Calculations on ThPbBi (space group P4/nmm) with r²SCAN+rVV10 yield a theoretical density of 11.47 g/cm³, an energy above the convex hull of competing phases of 39 meV per atom, an E_coh per atom of 4.55 eV per atom and a N(E_F) of 0.62 per eV per atom.
As measured, RuSi (P213) has a density of 8.25 g/cm³ (FeSi type) and a = 4.701 Å (powder). With DFT-PBEsol, we obtain for B20 RuSi a theoretical density of 8.313 g/cm³, a mean NN distance of 2.380 Å, a length of lattice vector a of 4.691 Å and a mean Ru-site bond distance (CN = 13) of 2.683 Å.